First-principles data

TbMnO4 in I41/amd by r2SCAN+U -> electron mass (in the ab plane) 8.9 m_e, electron mass (along c) 2.8 m_e
BiCuO(AsO4) in P-1 by r2SCAN shifted to the HSE06 gap -> refractive index at 589 nm (at 15° from c) 1.94, refractive index at 589 nm (at 51° from b) 2.00, refractive index at 589 nm (at 23° from a) 2.03
gallium nitride, S(N)-V(N) by hybrid DFT (HSE06) -> binding energy (positive if they attract) (Fermi level at the valence band's top) -1.03 eV, binding energy (positive if they attract) (Fermi level at mid-gap) -0.18 eV, binding energy (positive if they attract) (Fermi level at the conduction band's bottom) 1.22 eV, binding energy (positive if they attract) (between neutral defects) 1.22 eV
ferroelectric orthorhombic hafnia, Si(Hf)-Y(Hf) by hybrid DFT (HSE06) (remark: the host may rearrange around Si_Hf–Y_Hf(+2); another spin is within 0.1 eV) -> net spin moment (charge +2) 3 μB
InAl3Sb4 in P-43m, Al 2p3/2 core level by hybrid DFT (HSE06) -> binding energy from the valence band top 73.02 eV
K2LiNiF6 in Fm-3m by DFT (PBEsol) -> lattice constant a 7.874 Å
SnS on WSTe by r2SCAN+rVV10 with HSE06 band edges (remark: this method failed a lab check: barrier for holes) -> hole barrier from the lower sheet into the upper 0.415 eV
antimony arsenide in R3m by SCAN -> theoretical band gap 0.00 eV [measured: band gap 0 eV (metallic, no gap)]
Pm-3m Ti3InN(100) on C2/m Ni3Sn4(001) by r2SCAN+rVV10 -> work of separation 3.12 J/m², shortest distance across 2.01 Å, contact potential -0.83 eV
TlLuGeS3 in P21/m by r2SCAN+rVV10 -> bulk modulus 35 GPa
europium(II) hydride in Pnma by DFT (r2SCAN) -> rms displacement along one axis at 298 K (Eu) 0.092 Å, rms displacement along one axis at 298 K (H) 0.163 Å
Ca2Cu2Sn in C2/c by DFT (r2SCAN) -> volume 21.8 Å³ per atom
Rb2NaMnH6 in Fm-3m by DFT (r2SCAN) -> density 2.85 g/cm³, energy above competing phases 16 meV/atom, cohesive energy 2.20 eV/atom, states at Fermi level 0.18 per eV per atom
SrRhNpO6 in P-31c by DFT (r2SCAN) -> energy above hull 116 meV/atom, cohesive energy 5.57 eV/atom, density 6.56 g/cm³, formation energy with spin-orbit coupling -2.431 eV/atom
NaYNiWO6 in P21 by r2SCAN+U and HSE06 (remark: signs depend on the cell's orientation) -> piezoelectric stress coefficient (e14) 0.05 C/m², piezoelectric stress coefficient (e16) 0.22 C/m², piezoelectric stress coefficient (e21) 0.52 C/m², piezoelectric stress coefficient (e22) 0.47 C/m², piezoelectric stress coefficient (e23) 0.38 C/m², piezoelectric stress coefficient (e25) -0.17 C/m²
CaCo2P2 in I4/mmm by DFT (r2SCAN) -> unscreened plasma energy of free electrons 4.40 eV, least unscreened plasma energy over polarisations 4.14 eV, lowest plasmon 18.47 eV, sunlight absorbed by an opaque piece 49 %, daylight through a 10 nm film 31 %, width of hyperbolic range 0.00 eV
Cs2HfCl8 in C2/m by DFT (r2SCAN) -> r2SCAN gap without the coupling 3.07 eV
MgPd4GaAl2 in R-3m by DFT (r2SCAN) -> bulk modulus 148 GPa
CH7N7O4 in Pc by hybrid DFT (HSE06) -> theoretical band gap 3.66 eV
Sr2H3I in P-3m1, at a temperature of 300 K by DFT (r2SCAN) -> lattice thermal conductivity within one 100 nm grain (a) 1.8 W/(m K), lattice thermal conductivity within one 100 nm grain (b) 1.8 W/(m K), lattice thermal conductivity within one 100 nm grain (c) 1.6 W/(m K)
M'-lutetium tantalate, V(Lu) center by hybrid DFT (HSE06) -> transition level above valence band (-1/-3) 1.55 eV, transition level below conduction band (-1/-3) 4.20 eV
Sn4Ge3Pb3 in R3m by MS2 -> density of states within about 0.4 eV of the Fermi level 0.165 states/eV per atom
BiOBr on In2Se3-tet by r2SCAN+rVV10 with HSE06 band edges (remark: this method failed a lab check: barrier for holes) -> hole barrier from the lower sheet into the upper 2.467 eV
Al2O3-doped ZrO2 glass (8.7 mol% Al2O3) by r2SCAN+rVV10 (remark: a learned potential made the glass) -> density 5.16 g/cm³
WMoSe2S2 in P-6m2, temperature: 300 by r2SCAN+rVV10 -> lattice thermal conductivity along c at 300 K by the Boltzmann equation in r2SCAN 2.60 W/(m K)
α-AuSe in C2/m by HSE06 with spin–orbit coupling -> undoped Seebeck coefficient (300 K) -17 μV/K, undoped Seebeck coefficient (600 K) -23 μV/K, undoped Seebeck coefficient (900 K) -25 μV/K
CaGeIrO6 in P-31c, at a temperature of 300 K by DFT (r2SCAN) -> lattice thermal conductivity (a) 12 W/(m K), lattice thermal conductivity (b) 12 W/(m K), lattice thermal conductivity (c) 4.1 W/(m K)
Ba2RuInO6 in Fm-3m, under biaxial strain of +1% in the (111) plane by DFT (r2SCAN) (remark: not the ground state) -> lowest optical phonon at the zone centre (negative if imaginary) 59.22 cm⁻¹
Sc2NiGa in P4/mmm by DFT (r2SCAN) (remark: metallic, and in good metals electrons carry most of the heat) -> bulk over shear modulus 2.18, longitudinal sound speed 5.50 km/s, transverse sound speed 2.93 km/s, mean sound speed 3.28 km/s, Debye temperature 378 K, minimum lattice thermal conductivity 0.95 W/(m K)
ScCu4In3O8 in P2/m, Sc(Cu) (q = 0) center (site 2 of 2), periodic cell with 32 atoms by revPBE0 -> theoretical widest gap near the Fermi level 1.815 eV, theoretical gap between filled and empty levels 0.998 eV
Hf2TiNiRh2Al3 in Amm2 by DFT (r2SCAN) -> field gradient Vzz (Hf) 11.8 ×10²¹ V/m², field gradient's asymmetry (Hf) 0.33, quadrupole coupling size (Hf) 963 MHz, highest NQR line (Hf) 204 MHz, field gradient Vzz (Ti) 2.39 ×10²¹ V/m², field gradient's asymmetry (Ti) 0.13
LiAlP2S6 in C2/c by r2SCAN+rVV10 -> elastic constant (C44) 7.5 GPa, elastic constant (C55) 8.8 GPa, elastic constant (C66) 33.2 GPa, elastic constant (C15) 1.5 GPa, elastic constant (C25) -1.5 GPa, elastic constant (C35) 0.2 GPa